Simulation summary

ErFe2Si2 (space group No. 139) by r2SCAN → formation enthalpy -0.58 eV atom⁻¹
Na3Bi3O8 (space group Pm) by r2SCAN → formation enthalpy -1.33 eV atom⁻¹
Sr3Ge2O4Se3 (space group No. 160) by r2SCAN+rVV10 → formation enthalpy -2.16 eV atom⁻¹
K2La2Ti3O10 (space group No. 139) by PBE → formation enthalpy -3.02 eV atom⁻¹
PdPt2S6 (space group No. 2) by HSE06+D3 → formation enthalpy -0.37 eV atom⁻¹
LiTcN2 (space group No. 122) by r2SCAN → formation enthalpy -0.34 eV atom⁻¹
Rb3Fe5O9 (space group No. 164) by r2SCAN+U → formation enthalpy -1.67 eV atom⁻¹
HfPdSi (space group No. 62) by LDA → formation enthalpy -1.03 eV atom⁻¹
TiZrN2 (space group No. 187) by PBE → formation enthalpy -1.66 eV atom⁻¹
CsTl2LuF6 (space group No. 14) by PBE → formation enthalpy -2.87 eV atom⁻¹
TlIO3 (space group No. 160) by r2SCAN → formation enthalpy -0.56 eV atom⁻¹; vs experiment: formation enthalpy = -0.5542 eV/atom (298.15 K, evaluated thermochemical data)
beta-MoB2 (space group No. 166) by PBEsol → formation enthalpy -0.49 eV atom⁻¹; vs experiment: MoB2 (hexagonal, P6/mmm): formation enthalpy = -96.2 kJ/mol (298 K)
Ba7SrTi8O24 (space group No. 160) by r2SCAN+rVV10 → formation enthalpy -3.49 eV atom⁻¹
PbGeBr2I2 (space group No. 10), two-dimensional structure, 1-layer by PET-OMat-S (machine-learned potential) (remark: doubtful: it includes the strain energy of another functional's geometry) → formation enthalpy -0.75 eV atom⁻¹
Sc2GaAl (space group No. 63) by r2SCAN → formation enthalpy -0.50 eV atom⁻¹
Zr4P3Te2 (space group No. 160) by r2SCAN+rVV10 → formation enthalpy -1.41 eV atom⁻¹